Computed values

strontium copper arsenide SrCu6As4 in I4/mmm by r2SCAN → volume 16.7 Å^3/atom
SnCdCu2SSe3 in Cm by r2SCAN → volume 23.7 Å^3/atom
magnesium beryllium selenide Mg3BeSe4 in P-43m by r2SCAN → volume 23.7 Å^3/atom
lacunar spinel V4AlS8 in F-43m by PBE → volume 17.5 Å^3/atom
TiTaCd2 in P4/mmm by r2SCAN → volume 18.6 Å^3/atom
MoWPt10 intermetallic in C2/m by PBEsol → volume 15.0 Å^3/atom
chalcopyrite ZnGeAs2 by r2SCAN → volume 22.6 Å^3/atom [experiment: volume 22.40 Å³/atom (diffraction)]
PtCu6In intermetallic in P-6m2, at 5 gigapascals by BEEF-vdW → volume 13.4 Å^3/atom
TiRu intermetallic in Imma by PBEsol → volume 14.3 Å^3/atom [experiment: TiRu (Pm-3m): volume 14.42 Å³/atom (diffraction)]
Y2PdPb intermetallic in P2_1/m by PBEsol → volume 24.9 Å^3/atom
titanium mercury carbide Ti6Hg2C5 in P6_3/mmc by r2SCAN+rVV10 → volume 12.5 Å^3/atom
Zn3Mg2SSe4 in R3m by PBEsol → volume 23.1 Å^3/atom
Pd4Cu3Sn2 in C2/m, -2% biaxial strain in the (100) plane by r2SCAN → volume 14.7 Å^3/atom
zirconium titanium palladium silicide ZrTi2PdSi4 in Pm, (010)-plane biaxial strain: +2.4% by PET-OMAD-S (machine-learned potential) → volume 15.6 Å^3/atom
barium chromium ruthenium oxide BaCr2RuO6 in C2/m by r2SCAN+U → volume 11.6 Å^3/atom
praseodymium iridium boride PrIr2B2 in Fddd by r2SCAN → volume 15.1 Å^3/atom
SnGeN2 in I-42d by PBEsol → volume 14.2 Å^3/atom
C2I4O2Pt2 in C2/c by HSE06+D3(BJ) → volume 27.8 Å^3/atom
rubidium potassium lanthanum bromide RbK2LaBr6 in R3 by PBEsol → volume 40.5 Å^3/atom
magnesium iridium oxide MgIrO4 in P2_1/c by r2SCAN → volume 10.8 Å^3/atom
YMgCo2Ge2 in P-3m1 by r2SCAN → volume 16.2 Å^3/atom
Ta2BiAg3Cs6Te12 in C2/c by r2SCAN+rVV10 → volume 40.1 Å^3/atom
Ti2CSb2 in P-3m1 by r2SCAN → volume 19.1 Å^3/atom
tin germanide SnGe3 in P-4m2 by GFN1-xTB (tight binding) → volume 26.1 Å^3/atom